{"formula": "intermetallic PdZn2Al6", "sg": "Immm", "xc": "r²SCAN", "density of states at the Fermi level [per eV per atom]": 0.26}
{"formula": "amorphous Co-B-W (20 at.% B and 5 at.% W, balance Co)", "xc": "r²SCAN", "remark": "a learned potential made the glass", "specific heat capacity in the harmonic approximation at 100 K [J/g·K]": 0.200, "specific heat capacity in the harmonic approximation at 150 K [J/g·K]": 0.282, "specific heat capacity in the harmonic approximation at 200 K [J/g·K]": 0.333, "specific heat capacity in the harmonic approximation at 250 K [J/g·K]": 0.364, "specific heat capacity in the harmonic approximation at 300 K [J/g·K]": 0.385, "specific heat capacity in the harmonic approximation at 400 K [J/g·K]": 0.410}
{"formula": "MnCu4Si2S7", "sg": "C2", "xc": "r²SCAN", "computed direct gap Eg^dir [eV]": 1.62}
{"formula": "AlF3(11-20)/Ba3MgNb2O9(11-20) junction", "xc": "r2SCAN+rVV10", "work of separation per unit area [J m-2]": 1.65, "minimum interfacial distance [Å]": 1.80, "interfacial dipole energy [eV]": 3.17}
{"formula": "palladium platinum tin sulfide (PdPtSn2S8)", "sg": "P-1", "xc": "r2SCAN0", "computed lowest direct band-gap energy E_dir [eV]": 2.494}
{"formula": "ordered CdSe0.25S0.75", "sg": "Pmn21", "xc": "r2SCAN+rVV10 and r2SCAN", "elastic stiffness constant C11 [GPa]": 82.1, "elastic stiffness constant C12 [GPa]": 53.1, "elastic stiffness constant C13 [GPa]": 46.1, "elastic stiffness constant C22 [GPa]": 82.0, "elastic stiffness constant C23 [GPa]": 46.2, "elastic stiffness constant C33 [GPa]": 91.5}
{"formula": "C6H12N2O7P2", "sg": "P-1", "xc": "HSE", "computed Eg [eV]": 5.6}
{"formula": "potassium manganese plutonium sulfide (K3MnPu2S6)", "sg": "C2/m", "xc": "r2SCAN+rVV10", "formation energy relative to the convex hull [meV atom⁻¹]": 17, "E_coh [eV atom⁻¹]": 4.37, "density ρ [g cm⁻³]": 4.71, "formation energy E_f calculated with spin–orbit coupling (SOC) [eV atom⁻¹]": -1.705}
{"formula": "manganese vanadium sulfide (MnV2S6)", "sg": "C2/m", "xc": "optPBE-vdW", "remark": "doubtful", "magnetic moment [μ_B/atom]": 0.1}
{"formula": "SnGeO3", "sg": "P21/c", "xc": "r2SCAN+rVV10", "per-atom electron population of the occupied Sn(5s) states": 1.7, "occupied Sn 5s band center relative to the valence band maximum [eV]": -3.91, "per-atom electron population of the occupied Sn(5p) states": 1.1, "occupied Sn 5p band center relative to the valence band maximum [eV]": -3.09, "per-atom electron population of the occupied Ge(4s) states": 0.5, "occupied Ge 4s band center relative to the valence band maximum [eV]": -8.79}
{"formula": "lanthanum aluminum silicide (La2AlSi2)", "sg": "P4/mbm", "xc": "r²SCAN", "density of states at the Fermi level [per eV per atom]": 0.44}
{"formula": "gadolinium lutetium oxide (Gd7LuO12)", "sg": "I212121", "xc": "r²SCAN", "shear modulus μ [GPa]": 60.2, "modulus of elasticity in tension [GPa]": 159, "Poisson ratio (ν)": 0.32, "density ρ [g cm⁻³]": 7.86, "bulk modulus [GPa]": 144, "universal anisotropy index (5G_V/GR + KV/KR − 6)": 0.12}
{"formula": "magnesium zirconium oxide (MgZrO3)", "sg": "R3c", "xc": "r²SCAN", "atomic volume [Å³/atom]": 11}
{"formula": "beta-Ga2O3", "case": "under uniaxial strain of -2% in the [010] direction", "xc": "WC", "atomic volume [Å³/atom]": 11, "lab value": "unstrained Ga2O3 (C2/m): volume 10.44 Å³/atom (273 K, diffraction)"}
{"formula": "VAgP2S6", "sg": "P2/c", "xc": "r2SCAN+rVV10", "P a-axis RMS displacement at 298 K [Å]": 0.121, "root-mean-square displacement of phosphorus atoms along b at 298 K [Å]": 0.096, "P c-axis RMS displacement at 298 K [Å]": 0.095, "S a-axis RMS displacement at 298 K [Å]": 0.141, "root-mean-square displacement of sulfur atoms along b at 298 K [Å]": 0.117, "S c-axis RMS displacement at 298 K [Å]": 0.111}
{"formula": "CuMnGaS3", "sg": "Cm", "xc": "r²SCAN", "maximum local moment m_max [μB]": 4.11, "saturation magnetisation μ_0M_s [T]": 0.00, "energy of the lowest non-ferromagnetic order relative to the ferromagnetic state [meV per magnetic atom]": -65}